{"compound": "RbLiCu2Br4", "space_group": "I222", "method": "DD-r²SCANH with spin-orbit coupling", "calculated bandgap [eV]": 4.79}
{"compound": "LaPdAl", "space_group": "Pnma", "method": "r2SCAN", "calculated density [g cm⁻³]": 6.85, "ΔE vs. competing phases [meV/atom]": -21, "crystal binding energy relative to isolated atoms [eV atom⁻¹]": 4.71, "density of states at the Fermi level [per eV per atom]": 0.30}
{"compound": "Nb2CN", "space_group": "R-3m", "system": "neutral missing N atom (v_{N}), 28-atom cell", "method": "PBEsol", "average outward displacement of the defect's nearest neighbors [Å]": 0.028, "maximum atomic displacement in the host lattice [Å]": 0.068}
{"compound": "3R-AgScO2", "method": "r2SCAN", "ε∞": 5.38, "lowest Γ-point optical vibrational wavenumber [cm-1]": 93, "max. Gamma-point phonon frequency (incl. LO/TO splitting) [cm-1]": 689}
{"compound": "MoSO6", "space_group": "Pmn21", "method": "rev-vdW-DF2", "calculated density [g cm⁻³]": 3.391, "average nearest-neighbor distance ⟨dNN⟩ [Å]": 1.638, "a-axis length [Å]": 3.082, "b-axis lattice constant [Å]": 17.07, "cell length c [Å]": 4.170, "mean bond length between the S site and its 5 nearest neighbours [Å]": 1.922}
{"compound": "Na4TaO4Cl", "space_group": "C2/c", "method": "PBE", "formation energy from the elements [eV atom⁻¹]": -2.14}
{"compound": "W3ReB2", "space_group": "Fmm2", "system": "no spin", "method": "r2SCAN", "volume per atom [Å3/atom]": 12.1}
{"compound": "yuanjiangite (AuSn)", "system": "-1.6% biaxial strain in the (11-20) plane", "method": "PBEsol", "near-Fermi-level density of states (DOS, window half-width ≈ 0.2 eV) [states/eV per atom]": 0.329, "mean carrier speed at the Fermi energy [10⁵ m/s]": 11.32, "isotropically averaged Drude plasma energy [eV]": 7.398, "directionally averaged resistivity–mean free path product [10⁻¹⁶ Ω m²]": 10.85, "energy relative to the unstrained structure [meV/atom]": 4.801, "average in-plane stress (σxx + σyy)/2 (tensile > 0) [GPa]": -2.203}
{"compound": "Cs2BaHg2F4", "space_group": "C2/m", "method": "r²SCAN+rVV10", "volume per atom [Å3/atom]": 27.5}
{"compound": "NiAs-type IrSn", "system": "-1.6% biaxial strain in the (0001) plane", "method": "r2SCAN", "volume per atom [Å3/atom]": 19.0, "expt.": "unstrained IrSn (P63/mmc): volume = 19.05 Å³/atom (diffraction)"}
{"compound": "MgAl2Se4", "space_group": "P-3m1", "method": "r²SCAN+rVV10", "calculated bandgap [eV]": 1.75}
{"compound": "InAl2NAs2", "space_group": "I-4m2", "method": "r2SCAN", "remark": "doubtful: the gap is so narrow that the bands may be crossed or inverted", "calculated lowest direct bandgap [eV]": 0.019}
{"compound": "Ca2Pd2H", "space_group": "I4/mmm", "method": "r2SCAN", "formation energy from the elements [eV atom⁻¹]": -0.64}
{"compound": "AgHg2AsBr2", "space_group": "P21", "method": "r²SCAN, averaged at 300 K", "average hole effective mass [mₑ]": 3.04}
{"compound": "Nb2HfC", "space_group": "P63/mmc", "method": "LDA", "near-Fermi-level density of states (DOS, window half-width ≈ 0.2 eV) [states/eV per atom]": 0.999}
{"compound": "CsCuF5", "space_group": "Immm", "method": "r2SCAN", "maximum local magnetic moment [Bohr magnetons]": 0.36, "magnetic polarization J [T]": 0.00}
{"compound": "half-Heusler YPdBi", "space_group": "F-43m", "method": "PBEsol", "volume per atom [Å3/atom]": 24.2}
{"compound": "MoS2 (dopant: Nb, doping density: 10^19.8/cm³, growth: 600 °C at anion share 0.1)", "method": "VASP (PBEsol with hybrid band edges)", "log10 of the p-type carrier density in 1/cm³": 18.65, "acceptor ionization energy [eV]": 0.177, "supersaturation Δμ [eV]": 0.143}
{"compound": "AgMn2FeSe4", "space_group": "P-42m", "method": "r2SCAN", "calculated density [g cm⁻³]": 4.96, "ΔE vs. competing phases [meV/atom]": 61, "crystal binding energy relative to isolated atoms [eV atom⁻¹]": 3.58}
{"compound": "YbZr2O5", "space_group": "Cmcm", "method": "HSE06", "calculated smallest valence-to-conduction band separation at the same k-point [eV]": 1.65}
{"compound": "Zr3Nb6Ge2C7", "space_group": "R-3m", "method": "PBEsol", "PBEsol orientation-averaged coefficient of linear thermal expansion α at 300 K in the full quasiharmonic approximation [×10⁻⁶ K⁻¹]": 6.6}
{"compound": "tetragonal barium titanate", "system": "-1% biaxial strain in the (001) plane", "method": "PW91", "volume per atom [Å3/atom]": 13.2, "expt.": "unstrained BaTiO3 (P4mm): volume = 12.86 Å³/atom (diffraction)"}
{"compound": "fluorite-type vanadium dihydride", "method": "vdW-DF-cx", "near-Fermi-level density of states (DOS, window half-width ≈ 0.2 eV) [states/eV per atom]": 0.466, "mean carrier speed at the Fermi energy [10⁵ m/s]": 3.481, "isotropically averaged Drude plasma energy [eV]": 5.097, "directionally averaged resistivity–mean free path product [10⁻¹⁶ Ω m²]": 7.094}
{"compound": "Na2TaNbO6", "space_group": "C2", "system": "Na-site Hg (Hg_{Na}) (site 2 of 2), 25% Hg", "method": "PBE", "net spin magnetization integrated over the cell [Bohr magnetons]": 1, "maximum atom-resolved spin moment [Bohr magnetons]": 0.327}